r2SCAN+U gives Mg2HfTiO6 (space group R-3, rhombohedral) a B0 of 168 GPa.

r2SCAN+SOC predicts that PtCOCl2 (space group P42/m) has a valence-band spin-splitting energy of 0.00 meV, a VB spin-splitting coefficient α of 0.00 eV Å, a SOC-induced conduction-band spin splitting of 0.00 meV and a spin-splitting coefficient αCB of 0.00 eV Å.

HSE06 predicts that TlSbF6 (space group R-3) has a formation energy per atom of -2.36 eV/atom.

optB88-vdW predicts that Ni3In4Sn (space group P4mm, tetragonal) (remark: doubtful) has a N(E) within ~0.2 eV of EF of 0.454 states/eV per atom.

HSE06+SOC gives the Hg0.0625Zn0.9375Se0.0625Te0.9375/CdSe interface on InP(110) a conduction band discontinuity ΔEc (positive if higher in CdSe) of -1.261 eV, a valence band discontinuity ΔEv (positive if higher in Hg0.0625Zn0.9375Se0.0625Te0.9375) of 0.838 eV, a theoretical band gap of Hg0.0625Zn0.9375Se0.0625Te0.9375 of 1.719 eV and a theoretical band gap of CdSe of 1.296 eV.

r2SCAN predicts that ordered Mg0.5Cd0.5S (space group I-42d, tetragonal) has an rms displacement of Mg along c at 298 K of 0.113 angstrom, a u_rms,⊥c(Mg, 298 K) of 0.115 angstrom, an rms displacement of Cd along c at 298 K of 0.124 angstrom, a u_rms,⊥c(Cd, 298 K) of 0.124 angstrom, an rms displacement of S along c at 298 K of 0.108 angstrom and a u_rms,⊥c(S, 298 K) of 0.109 angstrom.

r2SCAN with HSE06 band edges predicts that the point defect Cl_{O} in Li8Ta2O9 (space group P-1, triclinic) (lattice site 2i, frac. coords [0.42, 0.36, 0.06]) (remark: further charges may be stable) has a no-phonon line energy for hole trapping by the defect in charge state 0 of 4.53 eV, a dFC (hole capture, initial charge state 0) of 1.03 eV, a mean phonon energy ħω for hole capture at q = 0 of 88 meV, a lower bound on the HR factor for hole capture at charge 0 of 11.7, a classical activation barrier to radiationless hole capture at a centre of charge 0 of 3.00 eV and an Eem (radiative h⁺ capture, initial charge 0) of 3.51 eV.

r2SCAN gives ScHfZrRh (space group P4mm, tetragonal) a rhodium 4d occupation number per atom of 8.4 and an occupied Rh 4d band center relative to the Fermi level of -3.13 eV.

PBEsol gives Cu2IrAg (space group Pmmm, orthorhombic) a B0 of 180 GPa.

r2SCAN predicts that the 121Sb Mössbauer spectrum of Tl3MnSb2S6 (space group P-1) has an isomer shift (IS) at the Sb site relative to InSb of -6.22 mm/s, a Sb quadrupole coupling constant of 6.02 mm/s, an EFG Vzz (Sb) of -13.7 ×10²¹ V/m² and an antimony electric field gradient (EFG) asymmetry parameter of 0.08.

r2SCAN+rVV10 gives CaInSnBi (space group Pmmm, orthorhombic) an EFG Vzz (Ca) of 0.52 ×10²¹ V/m², a calcium electric field gradient (EFG) asymmetry parameter of 0.75, a magnitude of the Ca quadrupole coupling constant of 0.516 MHz, a position of the highest-frequency peak in the calcium NQR spectrum of 0.104 MHz, an EFG Vzz (In) of -6.28 ×10²¹ V/m² and an indium electric field gradient (EFG) asymmetry parameter of 0.51.

r2SCAN predicts that Ni4PdPt5 (space group Pmmm) has an avg. Bader vol. (Ni) of 9.9 Å³, an avg. Bader vol. (Pd) of 13.8 Å³ and an avg. Bader vol. (Pt) of 16.4 Å³.

r2SCAN gives Sb4O5Br2 (space group P21/c, monoclinic) a theoretical Eg (direct) of 3.16 eV and a theoretical fundamental gap including spin–orbit effects of 2.58 eV. Experiment gives it a band gap of 3.4 eV (powder, UV-vis absorption edge).

r2SCAN gives CaZnSn (space group P63mc) a shear modulus of 41 GPa and a modulus of elasticity of 98 GPa.

r2SCAN+rVV10 gives rutile-type calcium dichloride a basal-plane hole effective mass of 2.1 m0 and a m*h,∥c of 2.5 m0.

HSE06 predicts that SbClF3 (space group Pm, monoclinic) has a theoretical Eg (direct) of 4.28 eV, a theoretical fundamental gap including spin–orbit effects of 4.01 eV and a theoretical min. direct gap (incl. SOC) of 4.25 eV.

r2SCAN gives Mg2Pt13Ag5 (space group C2/m, monoclinic) a cell volume per atom of 15.7 A^3/atom.

r2SCAN+rVV10 predicts that C18H13FO2 (space group P21, monoclinic) has a me* (DOS) of 9.1 m0, an effective conduction band density of states (300 K) of 6.9e+20 cm⁻³, an energy offset of the second conduction band from the first of 0.00 eV, a hole eff. mass of 3.3 m0, a density of states effective mass of holes of 3.5 m0 and a Nv at 300 K of 1.7e+20 cm⁻³.

r2SCAN predicts that CeSmN2 (space group R-3m) has a ρ of 8.15 g/cc, a formation energy with respect to competing phases of 1 meV atom⁻¹ and an electronic density of states at the Fermi level N(EF) of 0.48 per eV per atom.

r2SCAN+U predicts that KMnH2BP2O9 (space group P21/c, monoclinic) has a formation energy per atom of -2.29 eV/atom.

r2SCAN+U predicts that Ni2TiSiO6 (space group C2/c, monoclinic) has a total magnetic moment per atom of 0.00 μ_B/atom.

HSE06 gives Al_{Ga}-F_{i} in α-gallium mononitride (remark: Al_Ga–F_i can rearrange into a lower defect) a (-1/+1) charge transition level above the VBM of 0.71 eV and a (-1/+1) charge transition level below the CBM of 2.49 eV.

r2SCAN predicts that melilite-type Sr2MgGe2O7 has an EFG Vzz (Sr) of -6.58 ×10²¹ V/m², a strontium electric field gradient (EFG) asymmetry parameter of 0.13, a magnitude of the Sr quadrupole coupling constant of 48.5 MHz, a position of the highest-frequency peak in the strontium NQR spectrum of 8.08 MHz, an EFG Vzz (Mg) of 0.80 ×10²¹ V/m² and a magnesium electric field gradient (EFG) asymmetry parameter of 0.00.

LDA gives MnPdNi2 (space group P4/mmm, tetragonal) a cell volume per atom of 11.5 A^3/atom.